## half-Heusler zirconium nickel stannide (F-43m, cubic)
optB86b-vdW results
length of lattice vector a: 6.105 Å
experimental value: a = 6.113 Å (high-resolution synchrotron powder diffraction)

## LiNbO3-type zinc tin trioxide (R3c, rhombohedral), cadmium replacing zinc (Cd_Zn), 1 in 8
r²SCAN results
length of lattice vector a: 5.316 Å
unit-cell edge length c: 14.06 Å
⟨d⟩ from the doped site to its 3 NNs: 2.158 Å
per-atom volume change ΔV/V_0: 1.494 %

## Mn5CuGe2 (Amm2, orthorhombic), -3% uniaxial strain along [010]
r²SCAN results
length of lattice vector a: 4.433 Å
lattice constant b: 5.199 Å
unit-cell edge length c: 9.417 Å
density: 7.399 g/cm3
average nearest-neighbor distance: 2.592 Å
shortest Ge–neighbor distance in the first coordination shell: 2.600 Å

## AlB2-type HfB2 (P6/mmm), +1% uniaxial strain along [1-100]
r²SCAN results
length of lattice vector a: 3.156 Å
unit-cell edge length c: 3.470 Å
density: 11.16 g/cm3
average nearest-neighbor distance: 2.045 Å
shortest B–neighbor distance in the first coordination shell: 1.812 Å
longest B bond length in the first coordination shell: 1.829 Å
experimental value: unstrained HfB2 (P6/mmm): a = 3.142, c = 3.476 Å, density = 11.19 g/cm³

## Mg2Ag2In (P4/mbm, tetragonal), zinc replacing indium (Zn_In), 1 in 6
r²SCAN results
length of lattice vector a: 7.520 Å
unit-cell edge length c: 3.458 Å
⟨d⟩ from the doped site to its 14 NNs: 3.184 Å
per-atom volume change ΔV/V_0: -1.063 %

## chalcopyrite CuAlSe2 (I-42d)
GGA-PBEsol results
length of lattice vector a: 5.561 Å
unit-cell edge length c: 11.029 Å
experimental value: a = 5.617, c = 10.92 Å (chalcopyrite, 298 K)

## dipalladium silicide (P31m, trigonal), platinum replacing palladium (Pt_Pd) (4-fold site), 1 in 18
r²SCAN results
length of lattice vector a: 6.456 Å
unit-cell edge length c: 3.531 Å
⟨d⟩ from the doped site to its 4 NNs: 2.417 Å
per-atom volume change ΔV/V_0: 0.220 %

## hafnium indium carbide MAX phase
r²SCAN results
length of lattice vector a: 3.310 Å
unit-cell edge length c: 14.78 Å
density: 11.46 g/cm3
average nearest-neighbor distance: 2.481 Å
shortest C–neighbor distance in the first coordination shell: 2.263 Å
longest C bond length in the first coordination shell: 2.263 Å
experimental value: a = 3.3, c = 14.73 Å (MAX phase), density = 11.57 g/cm³ (theoretical density from lattice parameters)

## Pt2Se3Te (P21/m, monoclinic)
r²SCAN+D3(BJ) results
length of lattice vector a: 6.594 Å
lattice constant b: 3.817 Å
unit-cell edge length c: 10.48 Å
density: 9.503 g/cm3
average nearest-neighbor distance: 2.542 Å
conventional unit-cell parameter β: 90.15 degrees

## MgZn4S3Te2 (Imm2, orthorhombic)
r²SCAN results
length of lattice vector a: 4.055 Å
lattice constant b: 4.085 Å
unit-cell edge length c: 28.58 Å
density: 4.471 g/cm3
average nearest-neighbor distance: 2.436 Å
shortest Te–neighbor distance in the first coordination shell: 2.597 Å

## pyrite-type zinc dioxide
HSE results
length of lattice vector a: 4.896 Å
density: 5.510 g/cm3
average nearest-neighbor distance: 1.677 Å
shortest Zn–neighbor distance in the first coordination shell: 2.113 Å
longest Zn bond length in the first coordination shell: 2.113 Å
experimental value: a = 4.871 Å (cubic, X-ray diffraction), density = 5.5 g/cm³

## InGaAl2N4 (R-3m), at 20 GPa
r²SCAN results
length of lattice vector a: 2.928 Å
unit-cell edge length c: 28.98 Å
density: 6.819 g/cm3
average nearest-neighbor distance: 2.045 Å
shortest Al–neighbor distance in the first coordination shell: 2.005 Å
longest Al bond length in the first coordination shell: 2.022 Å